First-principles data

r²SCAN with spin–orbit coupling run on YBiMg2O6 in No. 146, mobile electrons finished: thermopower at 900 K for a doping level of 1e+18 cm⁻³ = -574 uV/K, thermopower at 900 K for a doping level of 1e+19 cm⁻³ = -377 uV/K, thermopower at 900 K for a doping level of 1e+20 cm⁻³ = -191 uV/K, thermopower at 900 K for a doping level of 1e+21 cm⁻³ = -58 uV/K
DFT-r2SCAN run on Be7BP3 in No. 17 finished: average volume per atom = 11 Å³ per atom
r²SCAN+rVV10 with HSE06 band edges run on Pmc21 ScAlN2(010) [wurtzite (10-10)] on Immm Rb2PtS2(001) finished: VBM of ScAlN2 relative to Rb2PtS2 = -0.35 eV, CBM of ScAlN2 relative to Rb2PtS2 = 1.45 eV
HISS run on Sc2Te in I4/mmm, +1.5% biaxial strain in the (001) plane finished: theoretical band gap = 0.0 eV
r²SCAN with spin–orbit coupling run on Sr2AgSbO6 in No. 14 (remark: The undoped crystal's own electrons and holes change the coefficient by 10 μV/K or more up to 10¹⁸ per cm³ at 900 K, and the second set's often at heavier doping and lower temperature too. Those values hang on the gap, and on giving electrons and holes the same relaxation time. r2SCAN usually makes a gap too narrow) finished: undoped conductivity σ divided by scattering time τ at 900 K = 0.0021 ×10¹⁸ per Ω m s
GW (G0W0 from r²SCAN) run on SnBr2 (tin(II) bromide) in No. 62, neutral vacant Br site (2-fold site), 24-atom simulation cell finished: theoretical widest DOS gap near the Fermi level E_F = 1.428 eV, theoretical E_gap (HOMO-LUMO) = 1.269 eV; vs measured: undoped SnBr2 (Pnma): band gap = 3.4 eV
r²SCAN+rVV10 run on BaIn2P2 in P2/m finished: average volume per atom = 27 Å³ per atom; vs measured: BaIn2P2 (P21/m): volume = 26.92 Å³/atom (90 K, diffraction)
DFT-r2SCAN run on KLaZrO4 in No. 113 finished: mean atoms-in-molecules (AIM) basin volume for K = 20.2 Å³, mean atoms-in-molecules (AIM) basin volume for La = 18.6 Å³, mean atoms-in-molecules (AIM) basin volume for Zr = 10.6 Å³, mean atoms-in-molecules (AIM) basin volume for O = 15.7 Å³
r²SCAN+U run on MnTi2SbO8 in No. 65 (remark: without LO-TO splitting) finished: highest optical phonon frequency at Γ = 778 cm⁻¹
r²SCAN+D3(BJ) run on Hf2SnS5Se in No. 156, ε_biax = -1.5% in the (0001) plane finished: reciprocal of the direction-averaged inverse hole effective mass = 0.320 m0, total energy per atom referenced to zero strain = 5.902 meV atom⁻¹, avg. in-plane stress (+ = tension) = -2.722 GPa
r²SCAN+rVV10 with HSE06 band edges run on RhSF in No. 156, F self-interstitial, growth conditions most conducive to defect formation finished: defect formation energy E^f for a mid-gap Fermi level = 1.28 eV
r²SCAN shifted to the HSE06 gap run on Sm4GaSbS9 in No. 41 finished: long-wavelength index of refraction = 2.64, high-frequency relative permittivity = 6.98, index of refraction at 589 nm = 2.83, static electronic birefringence = 0.122, Δn at 589 nm = 0.162, Abbe no. = 11